Calculated properties

We ran r²SCAN+rVV10 on CsLa$_{7}$As$_{4}$Te$_{2}$Se (I$\bar{4}$m2, tetragonal) and found that its calculated band gap is 0.00 eV.
We ran B1WC on C2H7NS (Cc) and found that its calculated band gap is 4.91 eV.
When KInS2 (C2/c) (on the r2SCAN+rVV10 structure) is calculated with HSE06 hybrid DFT, the calculated band gap is 3.26 eV.
We ran HSE06 hybrid DFT on Mg$_{2}$SbSe$_{3}$Br (P$\bar{3}$m1, trigonal) and found that its calculated band gap is 1.50 eV.
When K2NiF4-type Ba$_{2}$ZrO$_{4}$ is calculated with G0W0 with spin-orbit coupling, the calculated band gap is 5.21 eV.
We ran HSE06 hybrid DFT on SnVSe$_{4}$ (C2/m, monoclinic) and found that its calculated band gap is 0.00 eV.
We ran r²SCAN+rVV10 on GeNb$_{2}$Se$_{6}$ (C2/m, monoclinic) and found that its calculated band gap is 0.00 eV.
We ran HSE06 hybrid DFT on Ag2(SH)Cl (P4mm) and found that its calculated band gap is 2.29 eV.
We ran r²SCAN+rVV10 on TlSb$_{3}$S$_{5}$ (P2$_{1}$/c, monoclinic) and found that its calculated band gap is 1.71 eV.
We ran r2SCAN meta-GGA on Y$_{4}$AgIn$_{3}$ (Im$\bar{3}$m, cubic) and found that its calculated band gap is 0.00 eV.
When rock-salt GaSb is calculated with LDA (VWN), the calculated band gap is 0.00 eV. When GaSb (phase not stated) is measured, the band gap is 0.7 eV (single crystal, 298 K, E0 transition, optical measurement).
When PdCu (C2/m, monoclinic) (on the lattice of PdAu) is calculated with r2SCAN meta-GGA, the calculated band gap is 0.00 eV. In experiments on unstrained PdCu (Pm-3m), the band gap is 0 eV (metallic, no gap).